Calculated properties

With DFT-r2SCAN, we obtain for Co4GeSi3 (R3) (pressure: 12 GPa) a theoretical band gap of 0.00 eV. Calculations on rubidium iron vanadium oxide (Rb2FeVO5) (P21) with DFT-HSE06 yield a volume of 19.9 Å³/atom. With PBE+U, we obtain for VSO3F (P21/c) a formation energy of -2.22 eV/atom. Calculations on potassium sodium ruthenium oxide (K3NaRu2O8) (P-3m1) with DFT-r2SCAN yield a magnetic moment of 0.00 μB/atom. Calculations on intermetallic Ti2NbAl5 (P4/mmm) with DFT-PBE (remark: doubtful: it includes the strain energy of another functional's geometry) yield a formation energy of -0.39 eV/atom. Calculations on the (111) facet of C (Fd-3m) (H-terminated 6.2 Å slab) with r²SCAN+D4 yield a surface electron affinity of 0.57 eV. With r²SCAN+rVV10, we obtain for barium platinum antimonide (Ba5Pt3Sb) (R3m) a density of 6.86 g/cm³, a cohesive energy of 4.37 eV/atom and a states at Fermi level of 0.674 per eV per atom. Calculations on Ba3CaMoO7 (P2/m) with DFT-r2SCAN yield a theoretical Kane energy of the transition across the least direct gap of 0.02 eV. Calculations on Mo3Re (Pm-3n) with PBEsol with the coupling to phonons yield a Sommerfeld coefficient γ of 12.09 mJ/(mol K²). Calculations on GaBP2 (P-4m2) with PET-OMAD-S (machine-learned potential) yield a volume of 15.4 Å³/atom. Calculations on neutral V_N in rhombohedral WLaN3 (μ_N at the N-rich limit) with DFT-r2SCAN yield a formation energy of 1.69 eV. With DFT-PBEsol, we obtain for lithium carbide (LiC) (Immm) (pressure: 8 GPa) a lowest optical phonon at the zone centre (negative if imaginary) of 314.0 cm⁻¹, a mean lattice thermal conductivity at 300 K of 22.79 W/(m K) and a mean lattice thermal conductivity at 300 K with a single isotope of each element of 23.39 W/(m K). With DFT-r2SCAN, we obtain for K3CuF5 (C2/c) a largest atomic moment of 0.73 μB, a magnetisation of 0.00 T and a lead of parallel spins over the best other order of -2.4 meV per magnetic atom. Calculations on LiCuRh2Te4 (P-3m1) with DFT-r2SCAN yield a volume of 21.1 Å³/atom. With DFT-r2SCAN, we obtain for U2O11As2 (I4/mmm) (treated as non-magnetic) a volume of 20.1 Å³/atom. Calculations on zinc iron molybdenum oxide (Zn2Fe3MoO8) (Cm) with DFT-HSE06 yield a volume of 10.9 Å³/atom. With PET-MAD-S 1.6+D3(BJ) (machine-learned potential), we obtain for magnesium mercury sulfide (MgHgS2) (P-4m2) a lowest optical phonon at the zone centre (negative if imaginary) of 53.07 cm⁻¹. Calculations on 1T-VS2 with PET-OMat-S (machine-learned potential) (remark: doubtful: it includes the strain energy of another functional's geometry) yield a formation energy of -0.86 eV/atom. With DFT-r2SCAN, we obtain for potassium tin oxide (K2SnO3) (Cmc21) a static dielectric constant of 8.1. Calculations on intermetallic AlRu (P63/mmc) with DFT-PBEsol yield an elastic Debye temperature of 517.4 K. With DFT-r2SCAN, we obtain for 3R-CuLaO2 a hole mass in the heaviest direction of 6.01 mₑ, a holes' distance to the next band at their edge of 0.00 eV, an electrons' least distance to the next band, among the states near their edge of 1.56 eV, a holes' least distance to the next band, among the states near their edge of 0.00 eV, a distance from the electrons' edge to the other spin's of 0.00 eV and a distance from the holes' edge to the other spin's of 0.00 eV. Calculations on cubic TaKO3 (under biaxial strain of -2.4% in the (001) plane) with HSE06@PBE yield a theoretical band gap of 3.98 eV. In experiments on unstrained TaKO3 (cubic perovskite, Pm-3m), the band gap is 3.57 eV (electroreflectance). With HSEsol, we obtain for Cu2LuBS4 (I-42m) a theoretical least direct gap of 0.75 eV, a density of 5.83 g/cm³ and an energy above competing phases of 91 meV/atom. Calculations on lithium magnesium chloride (Li2MgCl4) (Cmmm) with DFT-r2SCAN yield a magnetic moment of 0.00 μB/atom. Calculations on LiTlO2 (R-3m) with DFT-HSE06 yield a theoretical least direct gap of 2.23 eV. With DFT-HSE06, we obtain for barium beryllium fluoride (Ba2BeF6) (Fm-3m) a formation energy of -3.73 eV/atom. With DFT (LDA), we obtain for a sheet of Ge2Sb2S5 (P-3m1) (1 layer) a cleavage energy of 0.20 J/m2. With DFT-PBEsol, we obtain for zinc-blende ZnSe (F-43m) (+2% uniaxial strain along [001]) a volume of 22.5 Å³/atom. When unstrained ZnSe (F-43m) is measured, the volume is 22.76 Å³/atom (diffraction). Calculations on rubidium copper oxide (Rb2CuO2) (I4/mmm) with DFT-r2SCAN yield a formation energy of -1.12 eV/atom. With an optimally tuned hybrid (PBE-based, with a spin-orbit correction), we obtain for GaB2F7 (P1) a theoretical excess of the least direct gap over the band gap, by the optimally tuned hybrid of 0.12 eV. Calculations on the (001) surface of monoclinic ZrO2 (P21/c) (7.8 Å film) with DFT-PBEsol yield a theoretical band gap of 3.89 eV. Experiment gives bulk ZrO2 (P21/c) a band gap of 5.5 eV. With DFT-PBEsol, we obtain for rock salt RbCl a shear modulus (Hill average) of 8.39 GPa, a Young's modulus (Hill average) of 21.54 GPa, an elastic constant C11 of 39.05 GPa, an elastic constant C12 of 5.37 GPa and an elastic constant C44 of 5.05 GPa. When it is measured, the shear modulus is 7.75 GPa (rock salt, 298 K, Hill average of single-crystal elastic constants, ultrasonic pulse), the Young's modulus is 21 GPa (cubic, polycrystal, 293 K), the C11 is 37.4 GPa (single crystal, 295.75 K, Brillouin scattering), the C12 is 6.49 GPa (NaCl structure, single crystal, 4.2 K, adiabatic) and the C44 is 4.7 GPa (rock salt, single crystal).